Computed values

1. Ga2Se3 (space group I41md), +2.4% biaxial strain in the (001) plane: DFT-LDA volume 28.0 Å³/atom; vs experiment: unstrained Ga2Se3 (Cc): volume = 24.56 Å³/atom (diffraction)
2. Sc4GaN5 (space group Immm): DFT (PBEsol) volume 10.8 Å³/atom
3. cubic ZnRh₂In (space group Fm3̄m): HISS volume 14.7 Å³/atom
4. LiAl(SO3)2·10H2O (space group P1): r2SCAN+rVV10 volume 7.8 Å³/atom
5. cubic Co₃Ni (space group Pm3̄m): r2SCAN meta-GGA volume 10.7 Å³/atom
6. orthorhombic HoPdAs (space group Pnma): r2SCAN meta-GGA volume 18.9 Å³/atom
7. orthorhombic Ca₅Pd₆Sn (space group Immm): r2SCAN meta-GGA volume 20.7 Å³/atom
8. orthorhombic SrNiGe₂ (space group Cmcm): r2SCAN meta-GGA volume 19.7 Å³/atom
9. tetragonal CaSO₄ (space group I4₁/a): r2SCAN meta-GGA volume 11.4 Å³/atom; vs experiment: CaSO4 (Cmcm): volume = 12.73 Å³/atom (diffraction)
10. trigonal HgInUCl₆ (space group P3̄1c): r2SCAN+rVV10 volume 34.1 Å³/atom
11. orthorhombic HfPb₂ (space group Cmcm): PET-MAD-S 1.6 (machine-learned potential) (remark: doubtful: it relaxed to a cell whose proportions differ from the given one's by over 8%) volume 25.3 Å³/atom
12. tetragonal CaMg₄Pd₂ (space group P4₂/mnm): r2SCAN meta-GGA volume 21.0 Å³/atom
13. Mg2HgZn2Se5 (space group I-4m2): r2SCAN meta-GGA volume 25.4 Å³/atom
14. Al2CO (space group I-42d): HSE06 hybrid DFT volume 11.1 Å³/atom
15. monoclinic Fe₂Au₆Ag (space group C2/m): DFT (PBEsol) volume 15.9 Å³/atom
16. rhombohedral KTlO₂ (space group R3̄m): r2SCAN meta-GGA volume 15.7 Å³/atom
17. Au2Bi2O2SSe (space group P4mm): r2SCAN+D3(BJ) volume 18.1 Å³/atom
18. monoclinic Tl₂YAcSe₄ (space group P2/m): r2SCAN+rVV10 volume 31.2 Å³/atom
19. KHf4Si6Te2 (space group Cmmm): r2SCAN+rVV10 volume 19.8 Å³/atom
20. hexagonal MgMn₃Ru₃P₄ (space group P6̄m2): r2SCAN meta-GGA volume 13.5 Å³/atom
21. triclinic Hf₂TiSe₃S₃ (space group P1), at a pressure of 1.5 GPa: rVV10 volume 22.4 Å³/atom
22. monoclinic TiBO₃ (space group C2/c): r2SCAN+U volume 9.5 Å³/atom; vs experiment: TiBO3 (R-3c): volume = 9.42 Å³/atom (diffraction)
23. Mo₀.₅Mn₀.₅B (space group Cmcm), randomly mixed alloy: r2SCAN meta-GGA volume 9.6 Å³/atom
24. monoclinic Rb₂YScS₄ (space group P2/m): DFT (PBEsol) volume 25.0 Å³/atom